Computed values

Crystal & Space group & Case & Functional & Remark & Calculated band-gap energy [eV] & lab value \\
\hline
LiFeHfSnO$_6$ & R3, rhombohedral & - & PBEsol+SOC & not the ground state & 0.63 & - \\
Ba$_2$ScZrS$_6$ & P2$_1$/c, monoclinic & - & hybrid DFT (HSE06) & - & 0.00 & - \\
Na$_3$Tm$_2$SbTe$_6$ & C2/m, monoclinic & - & r2SCAN+rVV10 & 4f levels left out & 2.04 & - \\
Pd$_5$Sn & C2/m, monoclinic & - & LAK & - & 0.00 & - \\
K$_2$PdHg$_2$Cl$_8$ & C2/m, monoclinic & - & DFT-PBEsol & - & 1.71 & - \\
CdSbAsO$_6$ & P$\bar{3}$1c, trigonal & - & DFT (r2SCAN) & - & 2.64 & - \\
In$_3$Ga$_5$Sb$_5$As$_3$ & Pmm2, orthorhombic & under biaxial strain of +0.5% in the (100) plane & DFT (r2SCAN) & - & 0.00 & - \\
rock-salt TmAs & - & - & hybrid DFT (HSE06) & 4f levels left out & 0.00 & - \\
Yb$_3$AgHg$_2$Ge$_3$ & Amm2, orthorhombic & - & DFT-PBEsol & - & 0.00 & - \\
La$_6$CSe$_5$ & C2/m, monoclinic & - & hybrid DFT (HSE06) & - & 0.00 & - \\
InGa$_4$Al(100) surface & C2/m, monoclinic & thickness t = 13.5 Å & DFT-PBEsol & - & 0.00 & - \\
YAsP$_4$ & P2$_1$/m, monoclinic & - & hybrid DFT (HSE06) & - & 0.79 & - \\
Cd$_2$Al$_2$Se$_5$ & P2$_1$, monoclinic & - & r2SCAN+rVV10 & - & 2.32 & - \\
(Bi$_x$Sb$_{1-x}$)$_2$MgO$_6$ (x = 0.25) & P4$_2$/mnm, tetragonal & random alloy & hybrid DFT (HSE06) & - & 2.25 & - \\
GaScIn$_2$N$_4$ & Cm, monoclinic & - & hybrid DFT (HSE06) & - & 2.20 & - \\
CsLa$_2$CuTeS$_3$ & Cmcm, orthorhombic & - & r2SCAN+rVV10 & - & 1.52 & - \\
(Sc$_x$Gd$_{1-x}$)$_2$O$_3$ (x = 0.125) & Ia$\bar{3}$, cubic & random alloy & hybrid DFT (HSE06) & - & 5.19 & - \\
ilmenite-type TlSbO$_3$ & - & - & hybrid DFT (HSE06) & - & 3.26 & - \\
Ti4ZnSi7 & I-4m2 & - & DFT (r2SCAN) & - & 0.00 & - \\
Cu$_2$GeSe$_3$ & Cc, monoclinic & - & DFT (r2SCAN) & - & 0.07 & band gap 0.81 eV (300 K, optical absorption edge) \\
Hf$_2$ZrAg & P4/mmm, tetragonal & - & WC & - & 0.00 & - \\
WTaGeSi3 & Cm & - & DFT (LDA) & - & 0.00 & - \\
HgCdSeS & R3m, rhombohedral & - & r2SCAN+rVV10 & - & 0.17 & - \\
BaCa$_3$Se$_4$ & P4/mmm, tetragonal & 2 GPa & hybrid DFT (HSE06) & - & 2.77 & - \\